Calculated properties

## CaSnAs2 (I-42d)
r2SCAN+D3(BJ)-ATM results
lowest Γ-point phonon frequency excluding acoustic modes (imaginary reported as negative): 62.33 cm-1

## Rb3K3OTe2 (Fmm2)
r²SCAN results
lowest Γ-point phonon frequency excluding acoustic modes (imaginary reported as negative): 27.97 cm-1
mean clamped-ion dielectric constant: 3.830
n_avg (long-wavelength limit, mean over directions): 1.957

## Ag2MgSiTe4 (I-42m)
SevenNet-l3i5 (machine-learned potential) results
lowest Γ-point phonon frequency excluding acoustic modes (imaginary reported as negative): 23.16 cm-1

## Pd2PtV (P4/mmm), -0.8% biaxial strain in the (100) plane
HSE06 results
lowest Γ-point phonon frequency excluding acoustic modes (imaginary reported as negative): 122.9 cm-1

## Cs2HgSe4Si (I-4), on the lattice of Cs2HgGeSe4
PET-OMAD-S (machine-learned potential) results
lowest Γ-point phonon frequency excluding acoustic modes (imaginary reported as negative): 24.41 cm-1

## As2LaZr (R-3m)
PBEsol results
lowest Γ-point phonon frequency excluding acoustic modes (imaginary reported as negative): 118.8 cm-1
phonon-limited basal-plane resistivity at 300 K: 24.25 μΩ·cm
ρc (phonon-limited, 300 K): 25.85 μΩ·cm
electron-phonon coupling parameter: 0.330
electronic mean free path at T = 300 K: 6.900 nm

## Ge2Rh (I4/mcm)
r²SCAN results
lowest Γ-point phonon frequency excluding acoustic modes (imaginary reported as negative): 100.8 cm-1

## C2F4Lu3Y (Cm)
r²SCAN results
lowest Γ-point phonon frequency excluding acoustic modes (imaginary reported as negative): 96.31 cm-1
mean clamped-ion dielectric constant: 5.791
n_avg (long-wavelength limit, mean over directions): 2.406

## PbS2Se2Zn3 (Pm)
HSE06 results
lowest Γ-point phonon frequency excluding acoustic modes (imaginary reported as negative): 35.44 cm-1

## Ag2I4Mg (Cmmm)
vdW-DF2 results
lowest Γ-point phonon frequency excluding acoustic modes (imaginary reported as negative): 37.84 cm-1

## chalcostibite copper antimony disulfide (Pnma), -1.5% uniaxial strain along [100]
PBEsol results
lowest Γ-point phonon frequency excluding acoustic modes (imaginary reported as negative): 29.37 cm-1
lattice thermal conductivity at 300 K, averaged over x, y and z: 3.172 W/mK
average lattice thermal conductivity of the isotopically pure crystal at 300 K: 3.183 W/mK
lab value: unstrained CuSbS2 (Pnma): thermal conductivity = 1.5 W/(m K) (300 K)

## LiRb2Sb (F-43m)
MACE-MPA-0+D3(BJ) (machine-learned potential) results
lowest Γ-point phonon frequency excluding acoustic modes (imaginary reported as negative): 77.22 cm-1

## Br2FTl3 (Immm)
PBEsol results
lowest Γ-point phonon frequency excluding acoustic modes (imaginary reported as negative): -107.9 cm-1
mean clamped-ion dielectric constant: 5.489
n_avg (long-wavelength limit, mean over directions): 2.343

## Co2MnSn (Fm-3m), +3% biaxial strain in the (001) plane
PET-OMat-S (machine-learned potential) results
lowest Γ-point phonon frequency excluding acoustic modes (imaginary reported as negative): 181.9 cm-1

## Cu2ZnSiO4 (I-4)
SevenNet-l3i5 (machine-learned potential) results
lowest Γ-point phonon frequency excluding acoustic modes (imaginary reported as negative): -94.09 cm-1

## calcium orthostannate (P2_1/m), at 4 GPa
r²SCAN results
lowest Γ-point phonon frequency excluding acoustic modes (imaginary reported as negative): -140.3 cm-1
mean clamped-ion dielectric constant: 3.361
n_avg (long-wavelength limit, mean over directions): 1.833

## Al15Hf5La3O37 (Cc)
MACE-MPA-0 (machine-learned potential) results
lowest Γ-point phonon frequency excluding acoustic modes (imaginary reported as negative): 53.46 cm-1

## HfZrGeN (P-6m2)
MACE-MPA-0 (machine-learned potential) results
lowest Γ-point phonon frequency excluding acoustic modes (imaginary reported as negative): 58.90 cm-1

## As5In6N (P31m), -1% biaxial strain in the (10-10) plane
GFN1-xTB (tight binding) results
lowest Γ-point phonon frequency excluding acoustic modes (imaginary reported as negative): 12.12 cm-1

## NbTaW (Imma)
PBEsol results
lowest Γ-point phonon frequency excluding acoustic modes (imaginary reported as negative): 102.0 cm-1

## Ge2NbSc2Ta (P-4m2)
PET-MAD-S 1.6 (machine-learned potential) results
lowest Γ-point phonon frequency excluding acoustic modes (imaginary reported as negative): 112.8 cm-1

## CoHf2Sn3 (Cmmm)
SevenNet-0 (machine-learned potential) results
lowest Γ-point phonon frequency excluding acoustic modes (imaginary reported as negative): -56.38 cm-1

## Al2Ga2N3P (Cmm2), +1% biaxial strain in the (001) plane
r²SCAN results
lowest Γ-point phonon frequency excluding acoustic modes (imaginary reported as negative): 159.5 cm-1

## BaScB2O6 (R-3)
SevenNet-0 (machine-learned potential) results
lowest Γ-point phonon frequency excluding acoustic modes (imaginary reported as negative): 61.34 cm-1